Simulation summary

Crystal & Space group & System & experimental value & Method & Remark & Result \\
\hline
Pd2O(SO4) & P222 & - & - & r2SCAN+rVV10 & - & density 5.52 g/cm³; energy above competing phases 40 meV/atom; cohesive energy 4.21 eV/atom; states at Fermi level 0.05 per eV per atom \\
YPt$_2$B$_2$C & I4/mmm, #139 & - & a = 3.79, c = 10.71 Å & DFT (r2SCAN) & - & density 11.05 g/cm³; mean distance to the nearest neighbour 1.933 Å; lattice constant a 3.777 Å; lattice constant c 10.80 Å; mean distance from the Pt site to its 4 nearest neighbours 2.253 Å \\
amorphous lanthanum aluminum oxynitride (La$_{0.55}$Al$_{0.45}$O$_{0.75}$N$_{0.5}$) & - & - & - & r2SCAN+rVV10 & a learned potential made the glass & density 5.256 g/cm³; Young's modulus 97.043 GPa; mean coordination of the cations 5.307; mean bond length 2.290 Å; formation energy -2.616 eV/atom \\
Ag$_5$Sn & R32, #155 & - & - & DFT (r2SCAN) & - & density 9.986 g/cm³; mean distance to the nearest neighbour 2.940 Å; lattice constant a 5.114 Å; lattice constant c 14.49 Å; mean distance from the Sn site to its 12 nearest neighbours 2.956 Å \\
Ba$_4$Ir$_3$O$_{10}$ & Cmce, #64 & - & - & DFT (r2SCAN) & - & density 8.41 g/cm³; energy above competing phases -7 meV/atom; cohesive energy 5.38 eV/atom; states at Fermi level 0.07 per eV per atom \\
amorphous Si$_{0.71}$Ca$_{0.29}$O$_{1.71}$ & - & - & - & r2SCAN+rVV10 & a learned potential made the glass & density 2.577 g/cm³; Young's modulus 64.020 GPa; mean coordination of the cations 4.605; mean bond length 1.927 Å; formation energy -3.082 eV/atom \\
TmTe$_5$ & Cmcm, #63 & - & - & r2SCAN+rVV10 & - & density 6.32 g/cm³; energy above competing phases 79 meV/atom; states at Fermi level 0.27 per eV per atom \\
antifluorite Ir$_2$P & - & - & density = 16.163 g/cm³ (x-ray) & DFT (r2SCAN) & - & density 16.16 g/cm³; energy above competing phases -61 meV/atom; cohesive energy 6.35 eV/atom; states at Fermi level 0.25 per eV per atom \\
La7ScTi8Sb8O48 & P312 & - & - & r2SCANh & - & density 5.51 g/cm³; energy above competing phases 27 meV/atom \\
Ca2Rh3In & R-3m & - & - & DFT (r2SCAN) & - & density 7.29 g/cm³; energy above competing phases 9 meV/atom; cohesive energy 4.34 eV/atom; states at Fermi level 0.52 per eV per atom \\
Rb2CsKAg4Se4 & C2/m & - & - & hybrid DFT (HSE06) & - & density 4.932 g/cm³; mean distance to the nearest neighbour 2.961 Å; lattice constant a 21.70 Å; lattice constant b 4.570 Å; lattice constant c 7.939 Å; β of the conventional cell 111.2 ° \\
amorphous Fe$_{0.38}$B$_{0.22}$Co$_{0.21}$Zr$_{0.19}$ & - & - & - & DFT (r2SCAN) & a learned potential made the glass & density 7.264 g/cm³; mean coordination 11.8; mean bond length 2.572 Å; formation energy -0.0966 eV/atom \\
Sc2HfN & P63/mmc & - & - & DFT (r2SCAN) & - & density 6.62 g/cm³; energy above competing phases 86 meV/atom; cohesive energy 5.82 eV/atom; states at Fermi level 0.59 per eV per atom \\
rutile CrO$_2$ & - & - & density = 4.89 g/cm³ (rutile, X-ray density) & r2SCAN+U & - & density 4.90 g/cm³; energy above competing phases -26 meV/atom; states at Fermi level 0.14 per eV per atom \\
Ca$_2$AlGe$_3$ & Pnma, #62 & - & - & DFT (r2SCAN) & - & density 3.94 g/cm³; energy above competing phases 21 meV/atom; cohesive energy 3.80 eV/atom; states at Fermi level 0.18 per eV per atom \\
high-temperature monoclinic BiPO$_4$ & - & - & density = 6.323 g/cm³ & r2SCAN+rVV10 & - & density 6.34 g/cm³; energy above competing phases 10 meV/atom; cohesive energy 5.06 eV/atom \\
PbNbO$_3$ & Imma, #74 & - & - & DFT (r2SCAN) & - & density 8.68 g/cm³; energy above competing phases 174 meV/atom; cohesive energy 5.73 eV/atom; states at Fermi level 0.40 per eV per atom \\
HfNb$_6$Mo$_5$ & P4/mmm, #123 & - & - & DFT-PBEsol & - & density 10.03 g/cm³; states at Fermi level 0.93 per eV per atom \\
GdScS$_3$ & Pnma, #62 & - & - & DFT (r2SCAN) & - & density 4.76 g/cm³; energy above competing phases 42 meV/atom; cohesive energy 5.63 eV/atom \\
L12 VRh$_3$ & - & -0.8% (001) biaxial strain & - & DFT (r2SCAN) & - & density 11.17 g/cm³; mean distance to the nearest neighbour 2.651 Å; shortest distance from V to its first shell of neighbours 2.651 Å; longest distance from V to its first shell of neighbours 2.671 Å; strain normal to the (001) plane 0.717 % \\
PbLa$_2$Te$_4$ & I$\bar{4}$2d, #122 & - & - & r2SCAN+rVV10 & - & density 7.21 g/cm³; energy above competing phases 31 meV/atom; cohesive energy 4.54 eV/atom \\
LaRh$_2$AsP & I4mm, #107 & - & - & DFT (r2SCAN) & - & density 8.119 g/cm³; mean distance to the nearest neighbour 2.531 Å; lattice constant a 3.976 Å; lattice constant c 11.66 Å; mean distance from the Rh site to its 4 nearest neighbours 2.417 Å \\
amorphous Sn$_{0.64}$Ga$_{0.27}$Zn$_{0.09}$O$_{1.78}$ & - & - & - & r2SCAN+rVV10 & a learned potential made the glass & density 6.22 g/cm³ \\
Co$_4$Pd$_6$Pt$_4$Be & I4/mmm, #139 & - & - & DFT-PBEsol & - & density 13.98 g/cm³; energy above competing phases 31 meV/atom; states at Fermi level 0.93 per eV per atom \\